1. Cu3Ag2Sn (Amm2, #38), uniaxial strain ∥ [100]: +3.6%: r2SCAN mean atomic volume 15.3 A^3/atom
2. Ti2NbCo6Ni3 (R3m, #160), (11-20) biaxial strain, ε = -0.5%: r2SCAN mean atomic volume 11.4 A^3/atom
3. WRh (Pmma): PBEsol mean atomic volume 14.4 A^3/atom
4. Ga5N2As3 (R3m), at 3 GPa: HSE06 mean atomic volume 17.4 A^3/atom
5. BaAs2 (P21/m): MS0 mean atomic volume 29.5 A^3/atom [expt.: BaAs2 (Pc): volume 28.99 Å³/atom (diffraction)]
6. NaCd2GaSe4 (I-4, #82): PET-OMat-S (machine-learned potential) mean atomic volume 28.9 A^3/atom
7. C40 VSi2 (P6422, #181): PBEsol mean atomic volume 12.4 A^3/atom [expt.: volume 12.82 Å³/atom (diffraction)]
8. Cs2TeSe8 (P-1): r2SCAN+rVV10 mean atomic volume 33.9 A^3/atom
9. SiC2N4 (Pn-3m, #224), (001) biaxial strain, ε = +3%: WC mean atomic volume 21.4 A^3/atom
10. Hf3SnH (Pm-3m, #221): HSE06 mean atomic volume 17.5 A^3/atom
11. AcGeIrO6 (P-31c, #163): r2SCAN mean atomic volume 13.6 A^3/atom
12. ScPd2Al3 (P6/mmm, #191): r2SCAN mean atomic volume 16.6 A^3/atom
13. YV2Al4 (I4/mmm, #139): PET-OMat-S (machine-learned potential) mean atomic volume 16.9 A^3/atom
14. ordered Mg0.5Zn0.5O (I41/amd, #141), uniaxial strain ∥ [001]: -2.4%: PET-MAD-S 1.6 (machine-learned potential) mean atomic volume 9.5 A^3/atom
15. V3Rh3Pd2 (Pmmm, #47): r2SCAN mean atomic volume 13.9 A^3/atom
16. Sc3FeSn (Pm-3m, #221): r2SCAN mean atomic volume 21.8 A^3/atom
17. beta-Mg2Si: CHGNet 0.3.0 (machine-learned potential) mean atomic volume 21.5 A^3/atom [expt.: volume 21.22 Å³/atom (diffraction)]
18. CrNi3 (Pmmm, #47), (001) biaxial strain, ε = +0.5%: LDA mean atomic volume 10.2 A^3/atom
19. C21H16ClNO (P-1, #2): r2SCAN+rVV10 mean atomic volume 9.9 A^3/atom
20. As (Pm-3m, #221): LDA mean atomic volume 19.2 A^3/atom [expt.: As (R-3m): volume 21.52 Å³/atom (299 K, diffraction)]
21. SbGaPAs (R3m): r2SCAN mean atomic volume 28.3 A^3/atom
22. 87R-SiC, (11-20) biaxial strain, ε = +2.4%: PET-OMat-S+D3(BJ) (machine-learned potential) mean atomic volume 10.7 A^3/atom [expt.: unstrained SiC (R3m): volume 10.36 Å³/atom (diffraction)]
23. K3AlAs2 (P-1): r2SCAN+rVV10 mean atomic volume 30.9 A^3/atom [expt.: volume 31.57 Å³/atom (diffraction)]
24. NiPtZn2 (P4/mmm, #123): r2SCAN mean atomic volume 13.0 A^3/atom
25. Mg7Si4O14(OH)2 (C2): rVV10 mean atomic volume 9.6 A^3/atom [expt.: Mg7Si4O14(OH)2 (Pmma): volume 9.28 Å³/atom (diffraction)]
26. ZrTaNb14 (Cmmm, #65): r2SCAN mean atomic volume 18.3 A^3/atom
27. Pt7Mn4 (P-1): r2SCAN (remark: not the ground state) mean atomic volume 15.1 A^3/atom
28. La2Pt4In3Sn (P-4m2, #115): r2SCAN mean atomic volume 22.9 A^3/atom
29. SrCaPd2Au8 (Imm2, #44): BEEF-vdW mean atomic volume 21.7 A^3/atom
30. Ca3CeNp2N6 (C2/m, #12): r2SCAN mean atomic volume 15.4 A^3/atom
31. CaY6Te8 (Fm-3m, #225): r2SCAN+rVV10 mean atomic volume 30.8 A^3/atom
32. MnSn2O6 (P42/mnm, #136): HSE06 mean atomic volume 11.0 A^3/atom